Within N12, Pd3NbMg2 (space group P4/mmm) is found to have an elastic constant C33 of 154.1 GPa, an elastic constant C44 of 76.57 GPa, a ν_VRH of 0.301, a longitudinal sound velocity vl (polycrystalline) of 4.958 km/s, a transverse elastic wave velocity in the polycrystal of 2.643 km/s and a Debye temperature from elastic constants of 351.5 K.

Ir2Mo5Nb (space group P-4m2) was studied in MACE-MPA-0 (machine-learned potential), where its compression modulus equals 227 GPa.

ordered Hf0.5Ti0.5O2 (space group P2_1/m) was studied in PBEsol, where its Debye temperature from elastic constants equals 445.5 K.

The (10-10) surface of Na3Ba3As2Bi (space group P-62m) (21.2 Å thick film) was studied in optPBE-vdW, where its E_vac − E_VBM equals 2.49 eV.

Within r2SCAN+SOC, FeV12Si3 (space group Pmmm) is found to have a magnetocrystalline anisotropy K of 0.020 MJ/m³ and a magnetic anisotropy ΔE of 0.025 meV per magnetic atom.

Measurements on CuInSe2 (I-42d) find a volume of 24.29 Å³/atom (diffraction). Within r2SCAN+D4, copper indium diselenide (space group I-42m) is found to have a cell volume per atom of 25.9 Å³ per atom.

The point defect Y_i in Y2OS2 (space group P2_1/c) was studied in HSE06, where its (3+/2+) charge transition level above the VBM equals 1.74 eV, its (3+/2+) charge transition level below the CBM equals 1.84 eV, its (2+/+) charge transition level above the VBM equals 2.60 eV, its (2+/+) charge transition level below the CBM equals 0.99 eV, its (+/0) charge transition level above the VBM equals 2.97 eV and its (+/0) charge transition level below the CBM equals 0.61 eV.

Within r2SCAN+rVV10, Yb2Cs2AsP (space group P4mm) is found to have a CIELAB lightness of 53, a CIELAB a* of -3, a yellowness (b*) of -8 and a chroma (C*ab) of 8.

OsCsHCl6 (space group P-1) was studied in HSE06, where its theoretical VBM–CBM gap equals 1.59 eV.

The (20-1) surface of Ba2VO(PO4)2 (space group C2/c) (ending in half a plane of Ba2O2 over OP, 2 O, VO, 2 O, OP, Ba2O2 and OP, from the bulk band edges) was studied in r2SCAN+U, where its E_vac − E_VBM equals 4.84 eV.

Mo substituting for Co in Heusler FeCo2Ge (space group Fm-3m) (1 in 16) was studied in r2SCAN+rVV10 (remark: doubtful: it includes the strain energy of another functional's geometry), where its substitution energy E_sub equals 1.14 eV.

Sr3Zn2P4 (space group C2/m) (at 600 K) was studied in r2SCAN, where its median heat-carrier MFP equals 15 nm, its median phonon group velocity (heat-carrying modes) equals 2.6 km/s and its median relaxation time of heat-carrying phonons equals 4.8 ps.

Within r2SCAN+rVV10 shifted to the HSE06 gap, FrHCl6 (space group C2/m) is found to have a theoretical onset energy in excess of the band gap Eg of 0.05 eV, an energy at which direct absorption first reaches 10 per micrometre of 3.91 eV, a direct contribution to the absorption coefficient at 589 nm of 0.00 per μm and a photovoltaic efficiency limit of a 0.5 μm film from direct optical transitions of 0.2 %.

Ta2La3O2N5 (space group I4/mmm) was studied in r2SCAN, where its cohesive energy including spin-orbit coupling equals 6.83 eV per atom.

strontium cobalt tungstate (space group C2/m) was studied in r2SCAN+U and HSE06, where its high-frequency dielectric constant equals 4.39, its ionic dielectric constant equals 16.8, its optical refractive index equals 2.09, its Δn equals 0.013, its normal-incidence reflectance below the band gap equals 0.125 and its electronic part of the polarisability (αel) equals 15.8 Å³ per formula unit.

PuAgBa2O6 (space group I4/m) was studied in r2SCAN (remark: has imaginary modes), where its most negative phonon frequency equals -21 cm-1 and its frequency of the highest phonon mode equals 643 cm-1.

Within r2SCAN+rVV10 and r2SCAN, Al2MgTe4 (space group I-42m) is found to have an elastic stiffness C11 of 52.2 GPa, an elastic stiffness C12 of 37.6 GPa, an elastic stiffness C13 of 22.2 GPa, an elastic stiffness C33 of 43.0 GPa, an elastic stiffness C44 of 19.5 GPa and an elastic stiffness C66 of 33.7 GPa.

PaTlGeO5 (space group C2/c) was studied in r2SCAN, where its energy above the convex hull equals 25 meV per atom, its atomisation energy per atom equals 5.83 eV per atom, its ρ equals 7.25 g cm⁻³ and its DFT+SOC formation energy equals -2.499 eV per atom.

boron antimonide (space group F-43m) was studied in HSE06+D3, where its net magnetization equals 0.00 μ_B/atom.

Within r2SCAN, Sc4Zr5 (space group I4/mmm) is found to have a ρλ figure of merit along the worst transport axis of 16.6 ×10⁻¹⁶ Ω m².

Al19AuLa5 (space group I4mm) was studied in r2SCAN, where its 450 nm reflectance equals 62 %, its 550 nm reflectance equals 58 %, its 633 nm reflectance equals 60 % and its 650 nm reflectance equals 60 %.

CuLiO (space group I4/mmm) was studied in r2SCANh, where its theoretical VBM–CBM gap equals 2.16 eV.

C10H8CoN8O2 (space group P-1) was studied in r2SCAN+rVV10, where its elastic stiffness C24 equals 14.5 GPa, its elastic stiffness C25 equals 1.0 GPa, its elastic stiffness C26 equals 10.1 GPa, its elastic stiffness C34 equals 8.0 GPa, its elastic stiffness C35 equals 1.5 GPa and its elastic stiffness C36 equals 1.7 GPa.

Within HSE06+SOC, Tl2Ba (space group P6_3/mmc) is found to have an intrinsic carrier concentration at 300 K of 1e+20 per cm³, an intrinsic carrier concentration at 600 K of 1.6e+20 per cm³ and an intrinsic carrier concentration at 900 K of 2.4e+20 per cm³.